First-principles data

Q: What does r²SCAN+U give for FeBO₃ (iron(III) borate) [#194]?
A: The electron effective mass m* is 11.00 mₑ.

Task: estimate the r²SCAN+U result for Na4CrSbO6 [C2].
Answer: electron effective mass m* 0.52 mₑ

Task: estimate the r²SCAN+rVV10 result for VS₂O₈Cl [#12].
Answer: E_above_hull 111 meV atom⁻¹, cohesive energy per atom 4.39 eV atom⁻¹ and mass density 2.84 g/cm^3

Q: What does DFT-HSE06 give for Al₅CuO₈ [#216]?
A: The incompressibility is 212 GPa.

Q: What does r²SCAN+rVV10 give for the 1L-ZrSe₂/Ag(100) interface?
A: The unrelaxed W_sep is 0.853 J m⁻², the sheet-to-surface distance is 2.53 Å and the work function Φ of the contact is 4.34 eV.

Task: estimate the PET-OMat-S (machine-learned potential) result for NaLuSe2 [R-3m] (remark: without LO-TO splitting).
Answer: highest phonon wavenumber at q = 0 (without LO–TO splitting) 183 cm-1

Task: estimate the r²SCAN+U result for VAl₄O₇ [#63].
Answer: m*_h,∥c 3.4 mₑ

Q: What does PET-OMat-S (machine-learned potential) give for a (11-20) slab of Ni₄Pd₃ [#160] (5.2 Å thick film)?
A: The surface energy per unit area is 1.79 J m⁻².

Task: estimate the r²SCAN+rVV10 result for TlRbBr₂ [#123].
Answer: incompressibility 24 GPa

Q: What does Stillinger-Weber (force field) give for ordered Hg₀.₇₅Zn₀.₂₅Se [#160] (under biaxial strain of +2% in the (11-20) plane)?
A: The lowest zone-center optical phonon frequency (negative if imaginary) is 30.90 cm-1.

Q: What does DFT-r2SCAN give for ordered SrMg₀.₇₅Zn₀.₂₅ [#123]?
A: The second-order elastic constant C11 is 33.4 GPa, the second-order elastic constant C12 is 15.1 GPa, the second-order elastic constant C13 is 17.9 GPa, the second-order elastic constant C33 is 29.6 GPa, the second-order elastic constant C44 is 21.5 GPa and the second-order elastic constant C66 is 17.9 GPa.

Q: What does r²SCAN+rVV10 give for fcc Au(111)/trigonal PtSe₂(0001)?
A: The work of separation is 0.816 J m⁻², the closest atomic contact across the interface is 2.71 Å and the contact potential difference V_CPD is 0.426 eV.

In the lab, CuMoO4 (P-1) shows a volume of 11.13 Å³/atom (diffraction).
Q: What does DFT-r2SCAN give for CuMoO4 [P-1]?
A: The mean linear CTE at room temperature is 14.2 ×10⁻⁶ K⁻¹, the mode-averaged Grüneisen parameter ⟨γ⟩ at room temperature is 0.91, the thermal pressure coefficient at room temperature is 2.3 MPa/K, the relative volume increase due to zero-point motion is 0.58 % of volume, the equilibrium volume at room temperature is 12.21 Å³/atom and the ρ(300 K) is 5.07 g/cm^3.

Task: estimate the DFT-r2SCAN result for ordered Hg₀.₇₅Cd₀.₂₅S₀.₅Se₀.₅ [#35] (at the lattice parameters of Hg₃ZnS₂Se₂) (remark: doubtful: the gap is so narrow that the bands may be crossed or inverted).
Answer: calculated smallest valence-to-conduction band gap at the same k-point 0.044 eV

Q: What does r²SCAN with HSE06 band edges give for a H interstitial in ordered inverse spinel magnesium gallium oxide [#91] (at the chemical potential limit most favorable to the defect)?
A: The defect formation energy at the valence band maximum (q = +1) is -1.58 eV and the defect formation energy at the valence band maximum (q = -1) is 6.96 eV.

Q: What does DFT-r2SCAN give for Ti4CuAlC2 [P-6m2]?
A: The local magnetic moment on Cu is 0.07 μ_B.

Task: estimate the HSE12 result for BiInTe₂ [#166].
Answer: lowest zone-center optical phonon frequency (negative if imaginary) 28.44 cm-1

Task: estimate the EAM (force field) result for a (001) slab of Cu₂AuPd₂ [#12] (12.9 Å thick film).
Answer: surface energy per unit area 1.78 J m⁻²

Q: What does DFT-r2SCAN give for Fe₄VTa [#216]?
A: The average volume of tantalum atoms by Bader partitioning is 15.3 Å3, the average volume of vanadium atoms by Bader partitioning is 11.1 Å3 and the average volume of iron atoms by Bader partitioning is 12.7 Å3.

Q: What does r²SCAN+rVV10 give for UPaNa₂Se₄ [#10]?
A: The DOS at E_F with SOC is 0.40 per eV per atom.

Task: estimate the r²SCAN shifted to the HSE06 gap result for BiYNa₂S₄ [#10].
Answer: refractive index at 589 nm nearly normal to the ab plane 2.56, index of refraction for b-polarized light (589 nm) 2.80 and index of refraction at 589 nm along a principal axis tilted 5° from a 2.80

Task: estimate the r²SCAN with HSE06 band edges result for Si vacancy in Ba3Si4P6 [P21/m] (site 2e at 0.83 0.25 0.3).
Answer: no. of unpaired e⁻ (charge +3) 1, no. of unpaired e⁻ (charge +2) 0.00, no. of unpaired e⁻ (charge +1) 1 and no. of unpaired e⁻ (charge 0) 0.00

Q: What does r²SCAN+rVV10 give for the 121Sb Mössbauer spectrum of RaSb2Cl12 [P1]?
A: The average Mössbauer isomer shift (IS) referenced to InSb is 4.55 mm/s.

Q: What does DFT-r2SCAN give for Zr₃MgY₂N₆ [#12]?
A: The Y 4d electron count per atom (filled states) is 1.6, the E_F-referenced center of mass of the occupied Y 4d partial DOS is -4.01 eV, the Zr 4d electron count per atom (filled states) is 2.2, the E_F-referenced center of mass of the occupied Zr 4d partial DOS is -4.37 eV, the N 2p electron count per atom (filled states) is 4.2 and the E_F-referenced center of mass of the occupied N 2p partial DOS is -4.31 eV.